DFT results

L21 TiNi₂Sn
functional: r2SCAN meta-GGA
formation energy: -0.44 eV/atom
lab value: formation enthalpy -187 kJ/mol (298 K, direct reaction calorimetry)

MgZrRuSn (F-43m)
functional: DFT (PBEsol)
density: 7.684 g/cm³
mean distance to the nearest neighbour: 2.866 Å
lattice constant a: 6.618 Å
mean distance from the Sn site to its 8 nearest neighbours: 2.866 Å

HfGeTe4 (Cmc21)
functional: r2SCAN+rVV10
calculated Kane energy of the transition across the least direct gap: 0.04 eV
calculated height of the onset of absorption above the band gap: 0.42 eV

Rb₃Ru₂F₉ (R3m)
functional: r2SCAN+rVV10
formation energy: -2.46 eV/atom

SrTiO3 (R3m)
functional: DFT (PBE)
static dielectric constant: 122.0
lab value: SrTiO3 (Pm-3m): static permittivity 320 (ceramic, at 50 Hz, zero-bias value, Schering bridge)

rhombohedral Al₄C₃, biaxially strained by +1% in the (0001) plane
functional: PBEsol on HSE06 bands + spin-orbit coupling
electron mobility at 300 K (mean over directions): 169.6 cm²/(V s)
electron mobility at 300 K (in the strained plane, on average): 225.1 cm²/(V s)
electron mobility at 300 K (normal to the strained plane): 58.53 cm²/(V s)
hole mobility at 300 K (mean over directions): 21.94 cm²/(V s)
hole mobility at 300 K (in the strained plane, on average): 27.00 cm²/(V s)
hole mobility at 300 K (normal to the strained plane): 11.81 cm²/(V s)

In2GaP3 (I-4m2)
functional: PET-OMat-S (machine-learned potential)
volume: 24.5 Å³/atom

ordered MgS₀.₈Te₀.₂ (I4̄m2), (100) face, 4.1 Å thick film
functional: DFT-LDA
surface electron affinity: 3.25 eV

Cs2Zn2(SO4)3 (P1)
functional: r2SCAN meta-GGA
formation energy: -1.73 eV/atom

BaGe₂ (Imma)
functional: r2SCAN meta-GGA
volume: 28.4 Å³/atom
lab value: BaGe2 (I41/amd): volume 27.76 Å³/atom (diffraction)

Au–BeTe–GaAs(110) heterostructure with 3 atomic planes of BeTe
functional: PBE
electron barrier: 1.31 eV
log10 of the density of mid-gap states: 13.38 per eV and cm²
work of separation: 1.09 J/m²

PbThOS₂ (P4/nmm)
functional: r2SCAN+rVV10
exfoliation energy: 27.9 meV/Å²
exfoliation energy without the dispersion term: 9.9 meV/Å²

TeSe₂ (C2)
functional: r2SCAN+rVV10
density: 5.49 g/cm³
energy above competing phases: -5 meV/atom
cohesive energy: 2.65 eV/atom

Na₂LiNdBi₂ (P3m1)
functional: r2SCAN+rVV10
remark: 4f moments left out
net magnetic moment: 0.00 μB/atom

NaTaN2 (R-3m), -2.4% biaxial strain in the (11-20) plane, other dimensions held
functional: PET-OMAD-S (machine-learned potential)
energy relative to the unstrained cell: 15.10 meV/atom
mean in-plane stress, positive in tension: -8.919 GPa

zinc-blende SiC, biaxially strained by +0.5% in the (001) plane
functional: r2SCAN meta-GGA
remark: doubtful: the result may have an error that comes from the set-up or the analysis
mean electron effective mass: 0.29 m_e
lab value: unstrained SiC (zincblende, F-43m): electron mass 0.31 m_e